Calculations on GaAgRb2Br6 (I4/m) with r²SCAN+rVV10 yield an energy of formation of -1.26 eV per atom.

With r²SCAN with independent particles and HSE06's gap, at long wavelengths, we obtain for GaNaCs2P2 (Ibam) (gap: HSE06, wavelength: 589, thickness: 500) a long-wave refractive index by independent particles of 2.54 and a long-wave birefringence by independent particles of 0.163.

With DFT-PBEsol, we obtain for AlB2-type ZrB2 ((10-10) biaxial strain, ε = -0.5%) a theoretical band gap of 0.00 eV.

With DFT-r2SCAN, we obtain for ordered ZrI1.5Cl0.5 (Cm) (remark: or more) an electron mass in the heaviest direction of 50 mₑ.

Experimentally, unstrained FeBiO3 (R3c) has a density of 8.31 g/cm³ (polycrystal, pycnometer). Experimentally, unstrained FeBiO3 (R3c) has a = 5.572, c = 13.835 Å (10 K, diffraction). Calculations on rhombohedral FeBiO3 (+0.8% uniaxial strain parallel to [0001]) with DFT-PBE (remark: not the ground state) yield a lattice constant a of 5.561 Å, a lattice constant c of 13.96 Å, a density of 8.337 g/cm³, a mean distance to the nearest neighbour of 2.057 Å, a shortest distance from O to its first shell of neighbours of 1.983 Å and a longest distance from O to its first shell of neighbours of 2.062 Å.

With PW91, we obtain for neutral antisite Te on the In sublattice in InBTeF4 (F-43m) (28 atoms/cell) (remark: doubtful: the average over energy may be far from the value at the Fermi level itself, and can even change the other way) a density of states within about 0.4 eV of the Fermi level of 0.204 states/eV per atom.

Calculations on BeZnSeTe (P3m1) with PET-MAD-S 1.6 (machine-learned potential) yield a bulk modulus of 57 GPa.

With DFT-r2SCAN, we obtain for ZnTlP3O9 (P-6c2) a theoretical least direct gap of 4.80 eV.

Calculations on full-Heusler SnHfCo2 (double counting: fixed, kelvin: 600) with PBEsol+DMFT at 600 K with a fixed double counting yield a magnetic ions' share of the states at the poorer edge of the gap by DMFT, taken as 0 if there is no gap or a wide band sets it of 0.0 %.

Calculations on BiPbO2Br (P4/mmm) with a fit to the RPA's screening (on r²SCAN's bands) yield an inverse range of the screening of 1.27 Å⁻¹.

With DFT-PBEsol, we obtain for TiZrHfN3 (I4mm) an energy of formation of -1.87 eV per atom.

With DFT-PBEsol, we obtain for a neutral Sr-site vacancy in Sr2NCl (R-3m) (+1% biaxial strain in the (0001) plane, 28-atom supercell) a mean outward shift of the defect site's first shell of neighbours of 0.277 Å and a largest shift of a host atom of 0.279 Å.

Calculations on ordered ZnS0.5Se0.5 (Pmn21) with DFT-r2SCAN yield a lowest optical phonon at the zone centre (negative if imaginary) of 58.36 cm⁻¹, a mean electronic relative permittivity of 5.849 and a long-wavelength refractive index (mean over directions) of 2.419.

With DFT-r2SCAN, we obtain for Mn5CaAs4 (C2/m) a mean electron mass of 0.98 electron masses.

With optB86b-vdW, we obtain for ThH2Br2 (P63mc) a density of 6.74 g/cm³ and an energy above competing phases of -54 meV/atom.

Measurements on Al2HgS4 (I-4) find a density of 4.112 g/cm³ (tetragonal, chalcopyrite type, X-ray density). Calculations on defect chalcopyrite Al2HgS4 with DFT-r2SCAN yield a density of 3.99 g/cm³, an energy above competing phases of -32 meV/atom and a cohesive energy of 3.77 eV/atom.

With r²SCAN+rVV10, we obtain for ordered CsSr0.5Ca0.5Cl3 (Fm-3m) a centre of the filled Cs p states of -6.00 eV.

With mBJ, we obtain for normal spinel TiMg2O4 (remark: doubtful) a hole mass (harmonic mean over directions) of 2.540 m_e.

As measured, Mg2Ge (fluorite, Fm-3m) at ambient pressure has a smallest direct gap of 1.6 eV (Γ15 to Γ1 transition, from optical spectra). With DFT (LDA), we obtain for antifluorite Mg2Ge (Fm-3m) (pressure: 3 GPa) a theoretical smallest direct gap of 1.173 eV.

Calculations on NbZrC (R3m) with DFT (LDA) yield a volume of 14.9 Å³ per atom.

Calculations on ordered Sn0.5Ge0.5S2 (P-3m1) (applied [11-20]–[0001] shear of +2.25%) with mBJ (remark: doubtful) yield a hole mass (harmonic mean over directions) of 1.038 m_e.

With isotropic Eliashberg theory in PBEsol, we obtain for Sc2Mg3Ru (P4/mmm) a superconducting temperature by isotropic Eliashberg theory of 0.0 K.

Calculations on CsPbF3 (R3c) with HSE06+D3 yield a theoretical band gap of 4.76 eV.

In experiments on CuBaSeF (P4/nmm), the band gap is 3.0 eV (P4/nmm, 298 K, bulk, undoped). Calculations on CuBaSeF (P4/nmm) with DD-RSH-CAM with spin-orbit coupling yield a theoretical band gap of 3.39 eV.

Calculations on KSnSb (P63mc) with r²SCAN+rVV10 yield a density of 4.26 g/cm³, an energy above competing phases of 28 meV/atom and a cohesive energy of 2.80 eV/atom.

With DFT-PBEsol, we obtain for AlIn2N3 (P-3m1) a lowest optical phonon at the zone centre (negative if imaginary) of 113.7 cm⁻¹, a mean lattice thermal conductivity at 300 K of 7.497 W/(m K), a lattice thermal conductivity across the c axis at 300 K of 7.242 W/(m K), a lattice thermal conductivity along the c axis at 300 K of 8.008 W/(m K) and a mean lattice thermal conductivity at 300 K with a single isotope of each element of 7.502 W/(m K).

With r²SCAN+U, we obtain for WFe5NaO11 (P63mc) an energy of formation of -1.81 eV per atom.

Experiment gives VSbO4 (P42/mnm) a density of 5980 kg/m³. With r²SCAN+U, we obtain for VSbO4 (I41md) a density of 5.94 g/cm³.

Calculations on Zn2Pd2Ba (I4/mmm) with a learned potential, on a structure that the potential relaxed and DFT didn't yield a volume by a learned potential, on a structure that it relaxed and DFT didn't of 20.85 Å³ per atom, a formation energy by a learned potential, on a structure that it relaxed and DFT didn't of -0.535 eV per atom and an energy above rivals by a learned potential, on a structure that it relaxed and DFT didn't of 54 meV per atom.

Calculations on Fe(OH)Cl2·H2O (P1) (double counting: following, kelvin: 600) with PBEsol+DMFT at 600 K yield a magnetic ions' share of the states at the poorer edge of the gap by DMFT, taken as 0 if there is no gap or a wide band sets it of 33 %.

With DFT-PBE, we obtain for Al3NiPtCo (P4mm) (remark: doubtful: it includes the strain energy of another functional's geometry) an energy of formation of -0.69 eV per atom.

With DFT-r2SCAN, we obtain for Ag2GeS3 (Cmc21) an electronic permittivity of 7.23.